First-principles data

Ho2YbSe4 in Pnma by r²SCAN+rVV10 -> mean atomic volume 26 Å³/atom
AlB3P2As2 in Cmm2 by DFT-LDA -> mean atomic volume 14 Å³/atom
RbKSe in Pnma by MACE-MPA-0 (machine-learned potential) -> mean atomic volume 37 Å³/atom
BeZnTe2 in P3m1, -2.25% biaxial strain parallel to (0001) by DFT (PBEsol) -> mean atomic volume 24 Å³/atom
Y9Mg5Rh4 in P4/mmm by DFT (r2SCAN) -> mean atomic volume 25 Å³/atom
LaAu2Si2 in I4/mmm by DFT (r2SCAN) -> mean atomic volume 20 Å³/atom; vs measured: volume = 19.15 Å³/atom (diffraction)
Co6NiCuB4 in Pm by DFT (r2SCAN) -> mean atomic volume 9 Å³/atom
ScZn3GaO6 in R3m by hybrid DFT (HSE06) -> mean atomic volume 12 Å³/atom
Ti5GaAs2 in I4/mcm by DFT (r2SCAN) -> mean atomic volume 16 Å³/atom
Mn2SiF8 in C2/m by r²SCAN+U -> mean atomic volume 11 Å³/atom
CaMg5P4 in P-3m1 by DFT (r2SCAN) -> mean atomic volume 20 Å³/atom
HgUO4 in R-3m by DFT (r2SCAN) -> mean atomic volume 13 Å³/atom
Cs2ZnF5 in P4/mmm by SevenNet-l3i5 (machine-learned potential) -> mean atomic volume 23 Å³/atom
Hf2WO7 in P4/nmm by r²SCAN+rVV10 -> mean atomic volume 15 Å³/atom
Ti2O3(NO3)2 in C2/m by r²SCAN+U+rVV10 -> mean atomic volume 11 Å³/atom
Ba2Zr2N5 in P4/mmm by DFT (PBEsol) -> mean atomic volume 17 Å³/atom
Xe in Im-3m by r²SCAN+D3(BJ) -> mean atomic volume 63 Å³/atom
Rb2Ag2ZrSe4 in C222, at 4 GPa by hybrid DFT (HSE06) -> mean atomic volume 27 Å³/atom
TiN in R3m by r²SCAN-L -> mean atomic volume 10 Å³/atom; vs measured: TiN (Fm-3m): volume = 9.49 Å³/atom (diffraction)
Mn2MoO6 in P-1 by r²SCAN+U -> mean atomic volume 12 Å³/atom
ordered Mg0.75Zn0.25S0.25Te0.75 in Pmm2 by DFT (PBEsol) -> mean atomic volume 29 Å³/atom
Al2BN2As in P3m1 by DFT (r2SCAN) -> mean atomic volume 12 Å³/atom
Hf2CrSi2 in C2/m by DFT (r2SCAN) -> mean atomic volume 16 Å³/atom
InGa3P2Sb2 in C2 by DFT (PBEsol) -> mean atomic volume 25 Å³/atom